Computed values

Dy2(SO3)2(SO4)·2H2O [C2/c] by DFT-r2SCAN → cell volume per atom 12 Å³/atom; vs lab value: volume = 11.86 Å³/atom (296 K, diffraction)
spinel iron chromite by optB88-vdW → isotropic modulus of rigidity 59.9 GPa, isotropic modulus of elasticity E 162 GPa, orientation-averaged Poisson's ratio 0.353, elastic tensor component C11 243 GPa, elastic tensor component C12 155 GPa, elastic tensor component C13 155 GPa; vs lab value: shear modulus = 104.9 GPa (chromite, spinel, single crystal, 298 K), C11 = 322.5 GPa (chromite, single crystal, 298 K), C12 = 143.7 GPa (chromite, single crystal, 298 K)